DFT results

| Crystal | Space group | Case | lab value | Theory | Remark | Result |
|---|---|---|---|---|---|---|
| orthorhombic NOP | P2221 | - | - | r2SCAN meta-GGA | - | mass density 2.67 g cm⁻³; E_hull (compound itself excluded from the hull) 9 meV per atom; cohesive energy per atom 4.95 eV/atom |
| monoclinic As3LiSi6 | C2/m | - | - | r2SCAN meta-GGA | - | mass density 3.09 g cm⁻³; E_hull (compound itself excluded from the hull) 79 meV per atom; cohesive energy per atom 3.93 eV/atom; D(E_F) 0.08 per eV per atom |
| orthorhombic MgMnTe3V | Amm2 | double counting: following, kelvin: 600 | - | PBEsol+DMFT at 600 K | - | spectral weight on magnetic ions normalised to the total at the poorer edge of the DMFT energy gap, assigned 0 if there is no gap or a broad band sets it 0.0 % |
| monoclinic F8NiV | C2/m | - | - | r2SCAN+U | - | calculated VBM–CBM gap 1.15 eV |
| SnPt2Se6 | R-3 | neutral Pt-on-Se antisite, 36-atom cell, from the pure elements | - | optB88-vdW | doubtful: it includes the strain energy of another functional's geometry | formation enthalpy 0.78 eV |
| hexagonal close-packed Lu | - | -1% uniaxial strain along [0001] | - | DFT (PBEsol) | - | mean ε_trans 0.171 % |
| tetragonal AlBP2 | P-4m2 | - | - | PET-OMat-S (machine-learned potential) | - | lowest optical phonon frequency at Γ (imaginary shown as negative) 203.9 cm-1 |
| CuAlO2, doped with 10^20.7 cm⁻³ Mg, grown at 1100 °C with anion share 0.6 and copper share 0 and 10^−0.5 bar of hydrogen, annealed at 550 °C | - | - | - | VASP (PBEsol) | hydrogen from H2 or its compound with the anion, whichever gives it the lower chemical potential | base-10 logarithm of the hole concentration per cm³ 19.29; base-10 logarithm of the compensating charge per cubic centimeter 15.35; supersaturation of the dopant -0.458 eV |
| CsSrAu4 | P6/mmm | - | - | phonons alone in r2SCAN, at 300 K | - | electronic mean free path ℓ at T = 300 K calculated with r²SCAN 12.1 nm |
| Cu3CrF12 | P21/c | - | - | r2SCAN+U | - | mass density 4.30 g cm⁻³; E_hull (compound itself excluded from the hull) 6 meV per atom |
| Fe2VO4F2 | P21 | - | - | r2SCAN+U | - | max. atomic moment 3.93 μB; saturation magnetic polarisation J_s 0.12 T; energy of the lowest non-ferromagnetic order relative to the ferromagnetic state -124.2 meV per magnetic atom |
| orthorhombic Br2F2Ir | Cmmm | - | - | r2SCAN meta-GGA | - | transparency bandwidth above the lowest plasmon energy 0.41 eV; spectral bandwidth of optical hyperbolicity 0.03 eV; chroma √(a*² + b*²) 10; L* value 53; redness (a*) -1; yellowness (b*) 10 |
| orthorhombic CuIrMo2 | Pmm2 | - | - | PET-OMat-S (machine-learned potential) | - | modulus of rigidity (Hill average) 89.82 GPa; Young's modulus (Voigt–Reuss–Hill average) 239.6 GPa; Poisson's ratio (Hill) 0.334; polycrystalline longitudinal elastic wave velocity v_l 5.288 km/s; aggregate shear-wave velocity V_S 2.643 km/s; Debye temperature from elastic constants 362.4 K |
| Hg2UO4 | P2/m | - | - | HSE06 hybrid DFT | - | calculated VBM–CBM gap 2.55 eV |
| tetragonal In | I4/mmm | +2.4% uniaxial strain along [100] | - | DFT (PBEsol) | doubtful: the k-mesh, or the interpolation on it, may be too coarse | ΔE vs. the undeformed cell -0.343 meV per atom; uniaxial normal stress (compression negative) 0.259 GPa |
| tetragonal EuFMnSb | P4/nmm | - | - | r2SCAN+rVV10 | - | E_form -2.02 eV/atom |
| trigonal AgPt2Ru | P3m1 | - | - | revPBE | - | DOS near E_F (about ±0.2 eV) 1.142 states/eV per atom; average Fermi velocity 3.221 10⁵ m/s |
| RbOH·H2O | Cmc21 | - | - | r2SCAN+rVV10 | - | calculated minimum direct energy gap 5.16 eV |
| hexagonal Pt2Si | P63/mmc | - | - | r2SCAN meta-GGA | - | calculated VBM–CBM gap 0.00 eV |
| B2 AlCo | Pm-3m | -1.6% biaxial strain in the (001) plane | - | r2SCAN meta-GGA | - | DOS near E_F (about ±0.2 eV) 0.372 states/eV per atom; average Fermi velocity 3.210 10⁵ m/s; intraband plasma frequency ω_p (isotropic average) 3.844 eV; unscreened plasma energy in the basal plane 3.718 eV; ω_p ∥ c 4.085 eV; ρ × λ (directional average) 19.20 10⁻¹⁶ Ω m² |
| tetragonal O4SSr | I41/amd | - | O4SSr (Pnma): volume 12.79 Å³/atom (diffraction) | HSE06 hybrid DFT | - | mean atomic volume 14.2 Å³ per atom |
| monoclinic B6S12SnSr2 | Cc | - | - | r2SCAN meta-GGA | - | mass density 2.63 g cm⁻³; E_hull (compound itself excluded from the hull) 14 meV per atom; cohesive energy per atom 4.67 eV/atom |
| body-centered cubic Tc | - | - | Tc (P63/mmc): cohesive energy 657 kJ/mol, or 6.81 eV per atom (enthalpy of formation of monatomic gas at 298 K); Tc (hex, P63/mmc): density 11.5 g/cm³ | r2SCAN meta-GGA | - | mass density 11.30 g cm⁻³; cohesive energy per atom 6.03 eV/atom; D(E_F) 1.326 per eV per atom |
| monoclinic Ge2S3SeSn2 | Cm | - | - | SevenNet-l3i5 (machine-learned potential) | - | lowest optical phonon frequency at Γ (imaginary shown as negative) 51.04 cm-1 |